Computed values

[DFT-r2SCAN] tetragonal Al2ScN3 in I-4m2, using the GaAl2N3 cell parameters: directional harmonic mean hole mass ⟨1/mh*⟩⁻¹ = 1.667 m_e
[DFT-HSE06] Sc2CdS4 thiospinel: computed Eg^dir = 1.97 eV [experimental value: band gap = 2.3 eV (spinel)]
[linear response in PBEsol] tetragonal Rh2LaSi2N in I4/mmm: λ = 0.52
[DFT-r2SCAN] BaZn3SnN4 in Cm: V/N = 14.1 A^3/atom
[a learned potential, on a structure that the potential relaxed and DFT didn't] GeNbTe in P4/nmm: volume after relaxation with a machine-learning interatomic potential instead of DFT = 21.05 A^3/atom, MLIP formation energy (MLIP-relaxed structure, no DFT relaxation) = -0.431 eV atom⁻¹, MLP-predicted formation energy with respect to competing phases for a structure relaxed by the MLP only, without DFT = 73 meV atom⁻¹
[r2SCAN+rVV10] orthorhombic HgPrTlTe3 in Pnma (remark: 4f levels left out): computed VBM–CBM gap = 1.32 eV
[r2SCAN+D4, averaged at 300 K] orthorhombic BiLaS2I2 in Pmm2: avg. mh* = 0.85 m_e
[DFT-r2SCAN] hexagonal AlV3Zr2 in P63/mmc: ρ_calc = 5.72 g/cm³, energy relative to competing phases = 50 meV atom⁻¹, atomisation energy per atom = 4.98 eV atom⁻¹, electronic DOS g(EF) = 0.95 per eV per atom
[DFT-r2SCAN] cubic Co16Hf6Ge7 in Fm-3m: V/N = 13.1 A^3/atom
[DFT-PBE] cubic Ir4Sr3Sb4 in I-43m: net magnetic moment μ = 0.00 μB/atom
[DFT-r2SCAN] monoclinic VTl2O2F3 in Cm: computed VBM–CBM gap = 2.61 eV
[r2SCAN+rVV10] Ni3TeO6 in R3: largest atom-resolved magnetic moment = 1.64 μB, magnetization = 0.23 T, energy of the lowest non-ferromagnetic order relative to the ferromagnetic state = -17 meV per magnetic atom [experimental value: ordered moment = 2.03 μB (for Ni, neutron powder diffraction)]
[PET-OMat-S (machine-learned potential)] gahnite (zinc aluminate): bulk elastic modulus = 190 GPa [experimental value: bulk modulus = 201.7 GPa (gahnite, powder, isothermal, third-order Birch-Murnaghan, unusually high K' = 7.62)]
[PBEsol with the coupling to phonons] orthorhombic GaSr in Cmcm: electronic heat capacity coefficient γel = 6.61 mJ/(mol K²)
[DFT-r2SCAN] cubic NbCo2Ge in Fm-3m: largest atom-resolved magnetic moment = 1.42 μB, magnetization = 0.66 T, magnitude of the spin polarisation P at the Fermi energy = 85 %, energy of the lowest non-ferromagnetic order relative to the ferromagnetic state = 32 meV per magnetic atom
[r2SCAN+D3(BJ)] MoSTe, nanosheet, two monolayers in the same orientation, tellurium above sulfur: interlayer binding energy of the bilayer = 0.297 J m⁻²